Simulation summary

crystal	space group	system	experiment	method	remark	result
SnHf2SiO8	No. 10	-	-	r2SCAN	-	electron effective mass m* 0.48 mₑ
Ga2Te3	No. 9	substitutional F impurity at the Te site (FTe), 4a (0.13, 0.42, 0.36)	-	HSE06	-	ε(+/−) − Ev 0.65 eV; Ec − ε(+/−) 0.70 eV
LaHoPdTe3	No. 11	-	-	r2SCAN+rVV10	-	interband ε2 at 3 eV 12; interband ε2 at 5 eV 9.3
BaSiN2	Cmce	Fe on Si's site, in the growth that favours it most	-	r2SCAN with HSE06 band edges	-	defect formation energy E^f for a mid-gap Fermi level 0.95 eV
NaYS2	No. 164	-	-	HSE06	-	E_f -2.00 eV atom⁻¹
PdIn16Nb15O48	No. 1	-	-	r2SCAN+rVV10	-	calculated energy gap 0.00 eV
K2HN3C3O3	No. 63	neutral native H interstitial (H(i)), 24-atom supercell	-	PBEsol+SOC	-	total spin moment ms of the cell 1 μB; largest local magnetic moment (spin contribution) 0.269 μB; magnitude of the largest atomic orbital magnetic moment 0.000 μB
Y4ZnGa3	No. 44	-	-	r2SCAN	-	highest magnetic moment on any atom 0.12 μB; saturation magnetisation μ_0M_s 0.06 T; absolute DOS spin polarization at EF 33 %; energy change from FM to the most stable non-FM ordering 13 meV per magnetic atom
Ag2HgGeTe3S	No. 8	-	-	r2SCAN+rVV10	-	rms displacement of S along the a axis at 298 K 0.128 angstrom; S rms displacement from equilibrium along b, ⟨u_b²⟩^(1/2), at 298 K 0.150 angstrom; 298 K rms displacement ⟨u_c²⟩^(1/2) of sulfur atoms 0.138 angstrom
Sr5As2OSe	No. 36	temp. 600 K	-	r2SCAN+rVV10	-	percentage ratio of third-order to harmonic forces under classical thermal sampling 26; % of heat-carrying phonon scattering from 4ph processes 14; Wigner coherence term as a percentage of total κL 35
Ni7Ir	No. 225	neutral Ir vacancy (VIr), at the Ir-rich extreme	-	r2SCAN	-	formation energy before geometry optimization 1.68 eV; net moment change -0.3 μB
Ti2NbPd9	No. 123	-	-	r2SCAN	-	Ti–Pd nearest-neighbor distance 2.73 angstrom; nearest-neighbour Pd–Pd distance 2.76 angstrom; Nb–Pd nearest-neighbor distance 2.77 angstrom
Y3Mg3IrPd2	No. 189	-	-	r2SCAN	-	real dielectric function ε1(633 nm) -9.5; imaginary part of the relative permittivity at 633 nm 15
tetragonal zirconium monosulfide (001)/cubic dysprosium oxide (110) stack	-	-	-	r2SCAN+rVV10	this method failed a lab check: work of separation	ideal work of separation (W_sep) 0.81 J/m²
Ag2AlTe3	No. 9	-	-	r2SCAN+rVV10	-	rms displacement of Ag along the a axis at 298 K 0.178 angstrom; Ag rms displacement from equilibrium along b, ⟨u_b²⟩^(1/2), at 298 K 0.169 angstrom; 298 K rms displacement ⟨u_c²⟩^(1/2) of silver atoms 0.175 angstrom; rms displacement of Al along the a axis at 298 K 0.142 angstrom; Al rms displacement from equilibrium along b, ⟨u_b²⟩^(1/2), at 298 K 0.140 angstrom; 298 K rms displacement ⟨u_c²⟩^(1/2) of aluminum atoms 0.141 angstrom
GdIrBN	No. 129	-	-	r2SCAN	-	calculated band gap with SOC 0.00 eV
W2Ir9Pt	No. 123	-	-	r2SCAN	-	D(EF) 0.56 per eV per atom
Lu5Au2Te2	No. 64	-	volume = 25.13 Å³/atom (293 K, diffraction)	r2SCAN+rVV10	-	volume per atom 25.0 Å^3/atom
NaAlSn2O6	No. 146	-	-	PBEsol	-	direction-averaged optical dielectric constant 4.179; isotropically averaged refractive index n(λ → ∞) 2.044
Sc2GeSe4	Fd-3m	holes	-	HSE06+SOC	-	thermopower at 900 K for a doping level of 1e+18 cm⁻³ 640 uV/K; thermopower at 900 K for a doping level of 1e+19 cm⁻³ 532 uV/K; thermopower at 900 K for a doping level of 1e+20 cm⁻³ 336 uV/K; thermopower at 900 K for a doping level of 1e+21 cm⁻³ 142 uV/K
RhV3O9	No. 15	-	-	r2SCAN+SOC	The undoped crystal's own electrons and holes change the coefficient by 10 μV/K or more up to 10¹⁹ per cm³ at 900 K, and the second set's often at heavier doping and lower temperature too. Those values, of which some even have their sign reversed, hang on the gap, and on giving electrons and holes the same relaxation time. r2SCAN usually makes a gap too narrow. HSE06 gives these bands a gap of 2.19 eV	undoped thermopower S at 600 K with relaxation time inversely proportional to the DOS -760 uV/K; undoped thermopower S at 900 K with relaxation time inversely proportional to the DOS -504 uV/K
KCu4AsS4	P21	-	-	BLYP	it relaxed far from the starting structure	calculated minimum direct energy gap 1.34 eV
MoTiSiGe3	No. 5	-	-	r2SCAN	without LO-TO splitting	highest Γ-point phonon frequency 351 cm-1
antipolar orthorhombic ZrO2	-	-	ZrO2 (baddeleyite, P21/c): density = 5.7 g/cm³ (specific gravity)	PBEsol	-	ρ_calc 6.12 g/cm3; E_compound − E_competing phases 14 meV per atom